| compound | symmetry | system | functional | remark | result | measured |
|---|---|---|---|---|---|---|
| Mo2GaC MAX phase | P63/mmc | -2% uniaxial strain along [1-100] | PBEsol+DMFT | - | Sommerfeld coefficient γ 6.272 mJ/(mol K²) | - |
| melt-quenched amorphous Ge$_{28}$Te$_{48}$Se$_{24}$ | - | - | r2SCAN+rVV10 | a learned potential made the glass | vibrational contribution to the entropy at 300 K 5.41 k_B per atom; zero-point vibrational energy 22.9 meV atom⁻¹ | - |
| Ag$_{2}$SbTeS$_{4}$ | C2/c, monoclinic | - | r2SCAN | - | energy above hull (E$_{hull}$) 116 meV atom⁻¹; cohesive energy 2.85 eV/atom; DOS at the Fermi level 0.37 per eV per atom; bare Sommerfeld coefficient 7.04 mJ/(mol K²); volumetric mass density 5.65 g/cc; formation enthalpy with spin-orbit coupling -0.044 eV/atom | - |
| PtAgSb$_{6}$ | C2/m, monoclinic | - | r2SCAN+rVV10 | - | energy above hull (E$_{hull}$) 120 meV atom⁻¹; cohesive energy 3.34 eV/atom; DOS at the Fermi level 0.43 per eV per atom; bare Sommerfeld coefficient 8.00 mJ/(mol K²); volumetric mass density 7.73 g/cc; formation enthalpy with spin-orbit coupling -0.070 eV/atom | - |
| Hf$_{2}$CoSn (100) | P2$_{1}$/m, monoclinic | 16.3 Å film | PBEsol+DMFT | - | Sommerfeld coefficient γ 8.424 mJ/(mol K²) | - |
| rock salt titanium monocarbide | - | - | PBEsol+DMFT at 600 K with a fixed double counting, paramagnetic | - | band gap of the paramagnetic state from DMFT 0.0 eV; effective mass enhancement from dynamical mean-field theory 1.00; linear specific-heat coefficient γ (DMFT, per f.u.) 0.7 mJ/(mol K²); maximum root-mean-square z component of the instantaneous local moment in DMFT 1.49 μ_B; largest dynamically screened local magnetic moment along a single axis in the paramagnetic phase (DMFT) 0.00 μ_B | Sommerfeld coefficient = 0.51 mJ/(mol K²) (B1 (NaCl type)) |
| Ca$_{4}$Cu$_{5}$Sn$_{3}$ | Cm, monoclinic | - | r2SCAN | - | energy above hull (E$_{hull}$) 80 meV atom⁻¹; cohesive energy 3.49 eV/atom; DOS at the Fermi level 0.30 per eV per atom; bare Sommerfeld coefficient 8.4 mJ/(mol K²); volumetric mass density 5.41 g/cc; formation enthalpy with spin-orbit coupling -0.362 eV/atom | - |
| Y$_{4}$SnBi$_{3}$ | Pm$\bar{3}$m, cubic | - | r2SCAN+rVV10 | - | energy above hull (E$_{hull}$) 58 meV atom⁻¹; cohesive energy 4.58 eV/atom; DOS at the Fermi level 0.28 per eV per atom; bare Sommerfeld coefficient 5.28 mJ/(mol K²); volumetric mass density 7.42 g/cc; formation enthalpy with spin-orbit coupling -1.015 eV/atom | - |
| FeRu$_{3}$Al$_{4}$ | P4/mmm, tetragonal | on the lattice of FeNi3Al4 | PBEsol+DMFT | - | Sommerfeld coefficient γ 24.912 mJ/(mol K²) | - |
| cubic perovskite caesium calcium hydride (CsCaH3) | - | - | r2SCAN | - | vibrational entropy at 50 K 17.0 J/(mol K); vibrational entropy at 100 K 40.5 J/(mol K); vibrational entropy at 200 K 76.5 J/(mol K); vibrational entropy at 298 K 105.0 J/(mol K); vibrational entropy at 600 K 171.5 J/(mol K); vibrational entropy at 1000 K 229.5 J/(mol K) | - |
| NbCoP$_{2}$ | Pnma, orthorhombic | - | r2SCAN | - | energy above hull (E$_{hull}$) 30 meV atom⁻¹; cohesive energy 5.26 eV/atom; DOS at the Fermi level 0.47 per eV per atom; bare Sommerfeld coefficient 4.44 mJ/(mol K²); volumetric mass density 6.58 g/cc | - |
| Sr2Ag4InGe3 | P-4m2 | - | r2SCAN | - | energy above hull (E$_{hull}$) 78 meV atom⁻¹; cohesive energy 3.21 eV/atom; DOS at the Fermi level 0.41 per eV per atom; bare Sommerfeld coefficient 9.6 mJ/(mol K²); volumetric mass density 6.93 g/cc | - |
| CrNi$_{4}$Ru | C2/m, monoclinic | - | r2SCAN | - | energy above hull (E$_{hull}$) 57 meV atom⁻¹; cohesive energy 4.68 eV/atom; DOS at the Fermi level 1.11 per eV per atom; bare Sommerfeld coefficient 15.72 mJ/(mol K²); volumetric mass density 9.49 g/cc | - |
| TiTaNbRh (110) | F$\bar{4}$3m, cubic | 8.9 Å film | PBEsol+DMFT | - | Sommerfeld coefficient γ 14.856 mJ/(mol K²) | - |
| MgAl2Te3Se | P1 | - | r2SCAN+rVV10 | - | vibrational entropy at 50 K 41.3 J/(mol K); vibrational entropy at 100 K 99.4 J/(mol K); vibrational entropy at 200 K 188.3 J/(mol K); vibrational entropy at 298 K 250.6 J/(mol K); vibrational entropy at 600 K 366.8 J/(mol K); vibrational entropy at 1000 K 455.0 J/(mol K) | - |
| melt-quenched amorphous (Al$_{2}$O$_{3}$)$_{0.6}$(Y$_{2}$O$_{3}$)$_{0.4}$ | - | - | r2SCAN+rVV10 | a learned potential made the glass | vibrational contribution to the entropy at 300 K 2.01 k_B per atom; zero-point vibrational energy 78.5 meV atom⁻¹ | - |
| Sc3CuSi2 | Pnma | - | r2SCAN | - | energy above hull (E$_{hull}$) 30 meV atom⁻¹; cohesive energy 4.92 eV/atom; DOS at the Fermi level 0.58 per eV per atom; bare Sommerfeld coefficient 8.16 mJ/(mol K²); volumetric mass density 3.83 g/cc | - |
| BaRhIn3 | Cmmm | - | r2SCAN | - | energy above hull (E$_{hull}$) 56 meV atom⁻¹; cohesive energy 3.48 eV/atom; DOS at the Fermi level 0.43 per eV per atom; bare Sommerfeld coefficient 5.05 mJ/(mol K²); volumetric mass density 7.46 g/cc | - |
| Nb$_{2}$Mn$_{3}$Ge | P6$_{3}$/mmc, hexagonal | - | r2SCAN | - | energy above hull (E$_{hull}$) 16 meV atom⁻¹; cohesive energy 4.64 eV/atom; DOS at the Fermi level 0.66 per eV per atom; bare Sommerfeld coefficient 9.30 mJ/(mol K²); volumetric mass density 7.97 g/cc | - |
| Zr$_{6}$Bi$_{2}$Te | Amm2, orthorhombic | - | r2SCAN | - | energy above hull (E$_{hull}$) 53 meV atom⁻¹; cohesive energy 5.02 eV/atom; DOS at the Fermi level 0.74 per eV per atom; bare Sommerfeld coefficient 15.66 mJ/(mol K²); volumetric mass density 8.57 g/cc; formation enthalpy with spin-orbit coupling -0.449 eV/atom | - |
| Ti$_{5}$Nb$_{2}$Mo$_{4}$ | P$\bar{1}$, triclinic | - | r2SCAN | - | energy above hull (E$_{hull}$) 78 meV atom⁻¹; cohesive energy 5.37 eV/atom; DOS at the Fermi level 1.20 per eV per atom; bare Sommerfeld coefficient 31.2 mJ/(mol K²); volumetric mass density 7.38 g/cc | - |
| Ti$_{5}$Co (10$\bar{1}$0) | P6$_{3}$/mmc, hexagonal | 9.4 Å film | PBEsol+DMFT | - | Sommerfeld coefficient γ 18.714 mJ/(mol K²) | - |
| Ca$_{2}$Pd$_{6}$Si | R$\bar{3}$m, rhombohedral | - | r2SCAN | - | energy above hull (E$_{hull}$) 0.0 meV atom⁻¹; cohesive energy 4.49 eV/atom; DOS at the Fermi level 0.20 per eV per atom; bare Sommerfeld coefficient 4.32 mJ/(mol K²); volumetric mass density 7.89 g/cc | - |
| LaCeN$_{2}$ | R$\bar{3}$m, rhombohedral | - | r2SCAN | - | heat capacity C$_{v}$ at 50 K 21.2 J/(mol K); heat capacity C$_{v}$ at 100 K 53.2 J/(mol K); heat capacity C$_{v}$ at 200 K 82.4 J/(mol K); heat capacity C$_{v}$ at 298 K 91.2 J/(mol K); heat capacity C$_{v}$ at 600 K 97.6 J/(mol K); heat capacity C$_{v}$ at 1000 K 98.8 J/(mol K) | - |
| Sn$_{2}$TiTe$_{6}$ | R$\bar{3}$, rhombohedral | - | PBEsol+DMFT | - | Sommerfeld coefficient γ 16.866 mJ/(mol K²) | - |
| FeNi$_{2}$Ir | Pmmn, orthorhombic | - | r2SCAN | - | energy above hull (E$_{hull}$) 25 meV atom⁻¹; cohesive energy 5.37 eV/atom; DOS at the Fermi level 0.38 per eV per atom; bare Sommerfeld coefficient 3.60 mJ/(mol K²); volumetric mass density 12.69 g/cc; formation enthalpy with spin-orbit coupling -0.102 eV/atom | - |
| PdBaAs | P$\bar{6}$m2, hexagonal | - | PET-OMAD-S (machine-learned potential) | - | lowest Γ-point phonon frequency excluding acoustic modes (imaginary reported as negative) 71.79 cm-1; mean linear thermal expansivity at 300 K 16.87 ×10⁻⁶ K⁻¹; CTE perpendicular to c at 300 K 5.311 ×10⁻⁶ K⁻¹; linear expansion coefficient α$_{∥c}$ at 300 K 40.00 ×10⁻⁶ K⁻¹; Gruneisen gamma at 300 K 1.855; C$_{p}$ at 300 K 75.00 J/(mol K) | - |
| MnSbTe | P2$_{1}$/c, monoclinic | - | r2SCAN+rVV10 | - | energy above hull (E$_{hull}$) 122 meV atom⁻¹; cohesive energy 3.18 eV/atom; DOS at the Fermi level 0.25 per eV per atom; bare Sommerfeld coefficient 1.80 mJ/(mol K²); volumetric mass density 6.34 g/cc; formation enthalpy with spin-orbit coupling -0.253 eV/atom | - |
| Pd$_{8}$Ga$_{2}$B | C2/m, monoclinic | - | r2SCAN | - | energy above hull (E$_{hull}$) 88 meV atom⁻¹; cohesive energy 4.44 eV/atom; DOS at the Fermi level 0.35 per eV per atom; bare Sommerfeld coefficient 9.1 mJ/(mol K²); volumetric mass density 10.66 g/cc | - |
| URhSi | Pnma, orthorhombic | - | r2SCAN | - | energy above hull (E$_{hull}$) 15 meV atom⁻¹; cohesive energy 5.99 eV/atom; DOS at the Fermi level 0.94 per eV per atom; bare Sommerfeld coefficient 6.63 mJ/(mol K²); volumetric mass density 11.31 g/cc; formation enthalpy with spin-orbit coupling -0.811 eV/atom | Sommerfeld coefficient = 177 mJ/(mol K²) (extrapolated from below the Curie temperature, from the heat capacity, on a slightly silicon-poor single crystal) |
| Hf$_{4}$VN$_{4}$ | I4/m, tetragonal | - | PBEsol+DMFT | - | Sommerfeld coefficient γ 12.150 mJ/(mol K²) | - |
| Ag$_{4}$SnP$_{10}$ | R3m, rhombohedral | - | r2SCAN | - | energy above hull (E$_{hull}$) 5 meV atom⁻¹; cohesive energy 3.31 eV/atom; DOS at the Fermi level 0.018 per eV per atom; bare Sommerfeld coefficient 0.6 mJ/(mol K²); volumetric mass density 4.71 g/cc; formation enthalpy with spin-orbit coupling -0.074 eV/atom | - |